Calculated properties

With r2SCAN, we obtain for PtNi (space group Pmmn) a cell volume per atom of 13.2 Å3/atom.

Calculations on KIr(PO4)2 (space group C2/m) with r²SCAN shifted to the HSE06 gap yield an index of refraction at 589 nm along a principal axis tilted 4° from b of 4.49, a refractive index at 589 nm for light polarized at 31° to a of 2.09 and a refractive index n for 589 nm light polarised at 26° to the c axis of 2.58.

Calculations on Sr2MgNi4Sn3 (space group P-4m2) with r2SCAN yield a theoretical E_gap with SO coupling of 0.00 eV.

With r2SCAN, we obtain for ZrCo5Si3 (space group P63/m) a net magnetization of 0.19 Bohr magnetons per atom.

With r²SCAN+rVV10, we obtain for the orthorhombic ZrO2 (100)/tetragonal AgTcO4 (001) interface a work of separation W_sep of 1.58 J/m2, a closest atomic contact across the interface of 2.30 Å and an interface dipole (ID) of 0.267 eV.

Calculations on 1L-WS2 on a PtTe2 electrode with r²SCAN+rVV10 yield an energy per unit area to separate the interface into unrelaxed slabs of 0.278 J/m2, an interfacial separation d_int of 3.50 Å, a WF of the contact of 4.39 eV and a VL shift on addition of the two-dimensional layer of 0.0748 eV.

Calculations on TiRhZn (space group P4mm) with r2SCAN yield a maximum local spin magnetic moment μ_spin within a sphere of 0.62 μ_B.

Calculations on Ta5Se2 (space group I4/mmm) with Eliashberg theory (on r²SCAN's linear response, with PBEsol's spin-orbit correction) yield a γ (r2SCAN, with SOC correction if any) of 20.83 mJ/(mol K²), a superconducting transition temperature from anisotropic Eliashberg theory in r2SCAN, including any correction for spin-orbit coupling of 5.8 K, an electron-phonon coupling constant λ of 0.77, a superconducting transition temperature from isotropic Eliashberg theory of 4.4 K, a r2SCAN Fermi-surface spread of the superconducting gap Δk, including any spin-orbit correction of 74 % and a defect-free London length λL calculated with r2SCAN, including the spin-orbit correction if any of 80 nm.

Calculations on 1T-Gd2CBr2 with r²SCAN+rVV10 yield a Weiss temperature θW of 23 K.

Calculations on p-type transport in LiInGeO4 (space group Pnma) with r²SCAN+SOC yield a maximum power factor per unit relaxation time (PF/τ) at room temperature of 13 ×10¹⁰ W/(m K² s), a maximum power factor per unit relaxation time (PF/τ) at 600 K of 23 ×10¹⁰ W/(m K² s) and a maximum power factor per unit relaxation time (PF/τ) at 900 K of 25 ×10¹⁰ W/(m K² s).

With rev-vdW-DF2, we obtain for CdSbO2F (space group P21/m) (+1% uniaxial strain along [010]) a directionally averaged hole effective mass (harmonic mean) of 0.966 mₑ, a strain energy of 0.463 meV atom⁻¹ and an axial stress under uniaxial loading (tensile positive) of 0.942 GPa.

Calculations on TiTa2AsP6O24 (space group R3) with r²SCANh yield a theoretical direct band gap of 2.73 eV, a theoretical E_gap with SO coupling of 2.69 eV, a ρ_calc of 3.81 g/cm³ and a formation energy ΔEcp relative to the most competing phases of 15 meV atom⁻¹.

With r2SCAN, we obtain for Hg2GeSiP4 (space group I-4) (remark: signs depend on the cell's orientation) a piezoelectric stress coefficient e14 of 0.25 C/m², a piezoelectric stress coefficient e15 of 0.01 C/m², a piezoelectric stress coefficient e31 of -0.02 C/m² and a piezoelectric stress coefficient e36 of -0.27 C/m².

With r2SCAN, we obtain for Mn2Pt8P (space group P4/mmm) a Fermi-level density of states g(EF) in the presence of SOC of 0.58 per eV per atom and a SOC-corrected cohesive energy of 5.14 eV per atom.

Calculations on Y5PtS4 (space group I4/mmm) with r2SCAN yield a spectral extent of optical hyperbolicity of 0.00 eV and an avg. Im ε_inter for λ from 800 to 2500 nm of 24.

Calculations on TiNb4In (space group C2/m) with r2SCAN yield a theoretical band gap of 0.00 eV.

With r²SCAN+rVV10, we obtain for PdRhTe6 (space group R-3) a cell volume per atom of 25.1 Å3/atom.

With PBEsol, we obtain for a neutral La-on-Au antisite defect in CaLaAuCu (space group F-43m) (32-atom supercell, elemental reference states) a formation energy E_f of 2.83 eV.

With r²SCAN+rVV10 shifted to the HSE06 gap, we obtain for PdC6N2H18Cl2 (space group C2/m) a long-wavelength limit of the optical refractive index n∞ of 1.67, an ion-clamped dielectric constant of 2.79, a RI at 589 nm of 1.70, a long-wavelength birefringence of 0.109, a 589 nm birefringence of 0.125 and a constringence of 38.

Calculations on Sr4V2O4(Se2O5)(SeO3)4 (space group Fdd2) with optB86b-vdW yield a unit cell dimension a of 12.169 Å, a b-axis length of 25.033 Å and a unit-cell edge length c of 12.763 Å. In the lab, it shows a = 12.158, b = 25.161, c = 12.859 Å (296 K, diffraction, on the paper's own axes).

With r2SCAN, we obtain for Ti5Rh4Pt (space group P4/mmm) a ρλ product along the least favorable axis of 18.8 ×10⁻¹⁶ Ω m².

With r²SCAN with spin-orbit coupling, we obtain for B20 OsSi (geometry: r2SCAN) a theoretical band gap of 0.29 eV. When it is measured, the band gap is 0.34 eV (cubic FeSi type, 300 K).

Calculations on LaOsSi3 (space group I4mm) (-3% biaxial strain in the (001) plane, other dimensions held) with PBEsol yield a lowest zone-centre optic mode frequency (negative when imaginary) of 131.5 cm^-1.

Calculations on KFe(SO4)2 (space group C2/m) with HSE06 yield an ion-clamped dielectric constant of 2.72, a refraction index of 1.65, a double refraction of 0.108, a reflectivity below the band gap of 0.060 and an αe of 14.4 Å³ per formula unit. Experimentally, it has a refractive index of 1.698 (yavapaiite, at 589 nm, greatest principal value).